Calculations on Rh₅Zn₄Si (P4/mmm, #123) with r2SCAN yield an electrons per atom (filled shells, Rh 4d) of 8.7, a band centre from the Fermi level (filled shells, Rh 4d) of -2.46 eV, an electrons per atom (filled shells, Zn 3d) of 10, a band centre from the Fermi level (filled shells, Zn 3d) of -6.90 eV, an electrons per atom (filled shells, Si 3p) of 2.7 and a band centre from the Fermi level (filled shells, Si 3p) of -5.19 eV.

With r2SCAN, we obtain for CsTi₄S₈ (R3̄m, #166) a density of 2.72 g/cm³, an energy above competing phases of -8 meV/atom, a cohesive energy of 4.93 eV/atom and a states at Fermi level of 0.42 per eV per atom.

Calculations on Sc2Co3Cu4 (Fmmm) with r2SCAN yield a log moment slope with log volume of 0.93 and a hydrostatic bulk modulus of 136 GPa.

With HSE06, we obtain for substitutional Er on the Ti site at the C49-TiSi₂(010)/Si₀.₅Ge₀.₅(001) interface (1.62·10¹⁴ at./cm²) (remark: an idealized interface; the same calculation in r2SCAN failed its lab check) an electron barrier of 0.47 eV and a hole barrier of 0.46 eV.

Calculations on α-Bi₂SeO₅ (-1.6% equibiaxial strain in (100)) with r2SCAN+D3(BJ) yield a lattice constant a of 11.52 Å, a lattice constant b of 16.01 Å, a lattice constant c of 5.393 Å, a density of 7.705 g/cm³, a mean distance to the nearest neighbour of 1.924 Å and a shortest distance from O to its first shell of neighbours of 1.698 Å. Experimentally, Bi2SeO5 (Aem2) has a = 11.425, b = 16.244, c = 5.487 Å (293 K, diffraction, on the paper's own axes).

With GFN1-xTB (tight binding), we obtain for NbMo₃Se₇Te (P3m1, #156) a density of states within about 0.4 eV of the Fermi level of 0.364 states/eV per atom.

With r2SCAN+U, we obtain for MgMn2O4 (P21) a mean Bader basin volume (Mg) of 4.8 Å³, a mean Bader basin volume (Mn) of 8.1 Å³ and a mean Bader basin volume (O) of 12.2 Å³.

Calculations on Zr₂AlSi (Amm2, #38) with r2SCAN yield a states at the Fermi level of 0.48 per eV per atom.

Calculations on Tb₅S₇ (C2/m, #12) with r2SCAN yield an elastic constant (C11) of 133 GPa, an elastic constant (C12) of 56.3 GPa, an elastic constant (C13) of 61.1 GPa, an elastic constant (C22) of 160 GPa, an elastic constant (C23) of 46.4 GPa and an elastic constant (C33) of 134 GPa.

With r2SCAN, we obtain for CaMgGe (P6̄2m, #189) an onset of strong absorption (10 per μm) of 1.560 eV, a reflectance at 589 nm of 58.03 %, a refractive index at 589 nm of 4.733, an extinction coefficient at 589 nm of 3.499, a refractive index at 193 nm of 0.934 and an extinction coefficient at 193 nm of 1.880.

Calculations on MgRh₂RuO₆ (R3, #146) with r2SCAN yield a mean Bader basin volume (Mg) of 4.5 Å³, a mean Bader basin volume (Rh) of 11.9 Å³, a mean Bader basin volume (Ru) of 10.7 Å³ and a mean Bader basin volume (O) of 11.0 Å³.

Calculations on YPdAl₂ (Cmcm, #63) with r2SCAN yield a field gradient Vzz (Y) of -6.29 ×10²¹ V/m², a field gradient's asymmetry (Y) of 0.91, a field gradient Vzz (Pd) of 4.30 ×10²¹ V/m², a field gradient's asymmetry (Pd) of 0.10, a quadrupole coupling size (Pd) of 68.6 MHz and a highest NQR line (Pd) of 20.5 MHz.